With r²SCAN+rVV10, we obtain for ordered Rb<sub>0.75</sub>K<sub>1.25</sub>Be<sub>2</sub>O<sub>3</sub> [#146] a formation energy of -2.33 eV/atom.
With r²SCANh, we obtain for K<sub>4</sub>ScCr<sub>2</sub>F<sub>12</sub> [#43] a volume of 14.9 Å³/atom.
Calculations on Ba<sub>2</sub>NBr [#166] with r²SCAN+rVV10 yield a volume of 28.8 Å³/atom.
With GGA-PBE, we obtain for TbMgIn [P-62m] a bulk modulus of 54 GPa.
With r²SCAN, we obtain for Ba<sub>2</sub>NiIrO<sub>6</sub> [#225] a net magnetic moment of 0.50 μB/atom.
Calculations on BeAs2 [I4122] with HSE yield a calculated least direct gap of 1.54 eV.
Calculations on Hf<sub>2</sub>NbN<sub>3</sub> [#164] with GGA-PBE yield a calculated band gap of 0.00 eV.
Calculations on LaScF<sub>6</sub> [#225] with r²SCAN yield a density of 2.99 g/cm³, an energy above competing phases of 98 meV/atom and a cohesive energy of 5.94 eV/atom.
With PET-MAD-S 1.6 (machine-learned potential), we obtain for PtGe [#194] (on the lattice of PtSn) a lowest optical phonon at the zone centre (negative if imaginary) of -29.35 cm⁻¹.
With harmonic phonons (r²SCAN+rVV10, with PBE+U's Born charges), we obtain for CrCs2LuS4 [R-3m] a lowest optical phonon at Γ (negative if imaginary) by r2SCAN of 45 cm⁻¹, a highest phonon at Γ without the LO shift by r2SCAN of 320 cm⁻¹, a lowest phonon among the waves that double the cell (negative if imaginary) by r2SCAN of 24 cm⁻¹, a most imaginary phonon (negative, or 0 if there is none) by r2SCAN of 0 cm⁻¹, a top of the phonon spectrum by r2SCAN of 322 cm⁻¹ and a mean phonon frequency by r2SCAN of 174 cm⁻¹.
Calculations on B1 KF with PET-OMAD-S (machine-learned potential) yield a volume of 18.7 Å³/atom. In experiments on it, the volume is 19.11 Å³/atom (diffraction).
Calculations on NaCl-type CaTe (at 1 GPa) with PBEsol on HSE06 bands with spin–orbit coupling yield an electron mobility at 300 K (mean over directions) of 106.1 cm²/(V s) and a hole mobility at 300 K (mean over directions) of 89.54 cm²/(V s).
With MACE-MPA-0 (machine-learned potential), we obtain for Al<sub>2</sub>CGe [#194] a bulk modulus of 105 GPa.
Calculations on ordered MnSe<sub>0.5</sub>Te<sub>0.5</sub> [#187] (+2.4% biaxial strain in the (0001) plane) with TPSS yield a largest spin moment on one atom of 4.131 μB.
With GGA-PBEsol, we obtain for WVN [#160] a lowest optical phonon at the zone centre (negative if imaginary) of 139.7 cm⁻¹, a resistivity from phonons at 300 K (in the basal plane) of 26.61 μΩ cm, a resistivity from phonons at 300 K (along c) of 27.58 μΩ cm, an electron-phonon coupling constant λ of 0.550 and an electrons' mean free path at 300 K of 3.643 nm.
Calculations on Y<sub>3</sub>Fe<sub>4</sub>Ni<sub>2</sub>Ge<sub>3</sub>Si<sub>3</sub> [#44] with r²SCAN yield a largest atomic moment of 2.44 μB, a magnetisation of 0.00 T, a size of the spin polarisation at Fermi level of 0.0 % and a lead of parallel spins over the best other order of -12.8 meV per magnetic atom.
With LDA, we obtain for Hf<sub>2</sub>CoPtSi<sub>4</sub> [#6] a formation energy of -0.56 eV/atom.
Calculations on Ba2CoO6Ta [I4/mmm] with r²SCAN+U yield a volume of 13.3 Å³/atom.
With PET-OMAD-S (machine-learned potential), we obtain for B1 RbCl a bulk modulus of 16 GPa. As measured, it has a bulk modulus of 15.6 GPa (rocksalt, 293 K).
Calculations on Li<sub>3</sub>ReO<sub>5</sub> [#2] with r²SCAN yield a volume of 9.8 Å³/atom.
Calculations on TiSnO<sub>4</sub> [#30] with r²SCAN (remark: without LO-TO splitting) yield a highest zone-center phonon frequency of 795 cm-1.
With HSE, we obtain for CsTaSe<sub>3</sub> [#36] a calculated least direct gap of 0.52 eV.
With WC, we obtain for W<sub>2</sub>BSi [#187] a density of states within about 0.2 eV of the Fermi level of 0.586 states/eV per atom and a mean Fermi velocity of 3.847 10⁵ m/s.
Calculations on Eu<sub>2</sub>AlTaO<sub>6</sub> [#225] with GGA-PBE yield a volume of 12.0 Å³/atom.